We ran r²SCAN on Sr2Au2Ga (C2/m) and found that its mean net atomic charge of Sr from Bader analysis is 1.36 e, its mean net atomic charge of Au from Bader analysis is -1.36 e and its mean net atomic charge of Ga from Bader analysis is -0.01 e.
When LaTaAsO (P4/nmm) (on the lattice of LaTaPO) is calculated with PBEsol (remark: without LO-TO splitting), the highest optical phonon frequency at Γ is 456 cm^-1.
We ran r²SCAN on SrTiN2 (P4/nmm) (remark: without LO-TO splitting) and found that its highest optical phonon frequency at Γ is 824 cm^-1.
We ran r²SCAN on Sr3P6O6N8 (P-3) (temperature: 300 K) and found that its κL is 3.2 W/mK, its isotope-pure lattice thermal conductivity (LTC) is 3.2 W/mK, its lattice thermal conductivity of a polycrystal with 100 nm grains is 2.5 W/mK, its thermal diffusivity of the lattice is 1.5 mm²/s, its volumetric heat capacity at constant volume is 2.10 MJ/(m³ K) and its anharmonic phonon line width in % of frequency (heat-capacity-weighted average) is 1.6.
We ran r2SCAN+rVV10 on La6PtSb2 (P-62m) and found that its plasma energy ħω_p is 1.62 eV, its RMS Fermi velocity is 2.20 ×10⁵ m/s, its resistivity–mean free path product (ρλ) is 44.5 ×10⁻¹⁶ Ω m², its minimum plasma energy ħω_p is 1.43 eV, its ħω_p (max) is 1.95 eV and its resistivity × MFP along the best axis is 32.2 ×10⁻¹⁶ Ω m².
We ran r²SCAN on BaNi3 (P6_3/mmc) and found that its formation energy is 0.02 eV atom⁻¹.
We ran LAK on α-Sc and found that its longitudinal sound velocity is 6.04 km s⁻¹, its transverse sound velocity is 3.53 km s⁻¹ and its Debye temperature TD is 393 K. In the lab, it shows a longitudinal speed of sound of 5.57 km/s (polycrystal, transducer transit time), a transverse speed of sound of 3.07 km/s and a Debye temperature of 360 K (calorimetric, low-temperature limit).
When Bi4MgO8 (P1) is calculated with r²SCAN (remark: signs depend on the cell's orientation), the ionic Pockels tensor component r33^ion is 10.9 pm/V, the ionic Pockels tensor component r11^ion is -5.69 pm/V, the ionic Pockels tensor component r23^ion is 5.60 pm/V, the ionic Pockels tensor component r42^ion is 4.24 pm/V, the ionic Pockels tensor component r22^ion is -0.59 pm/V and the ionic Pockels tensor component r61^ion is -1.58 pm/V.
When conduction electrons in Ba(OH)Br·2H2O (P4/nmm) is calculated with r2SCAN + SOC, the (PF/τ)_max (300 K) is 4.9 ×10¹⁰ W/(m K² s), the (PF/τ)_max (600 K) is 11 ×10¹⁰ W/(m K² s) and the (PF/τ)_max (900 K) is 20 ×10¹⁰ W/(m K² s).
When RbFeCl3·2H2O (Pcca) is calculated with r2SCAN+U, the volume is 15.8 Å3/atom. In the lab, it shows a volume of 15.50 Å³/atom (diffraction).
When ZnSnP2(110)/ScPdSb(110) is calculated with r2SCAN+rVV10, the W_sep is 1.42 J m⁻², the shortest interfacial contact distance is 2.49 Å and the dipole potential step across the interface is 0.88 eV.
We ran r²SCAN on Mn2Pt2Al (I4/mmm) and found that its formation energy is -0.71 eV atom⁻¹.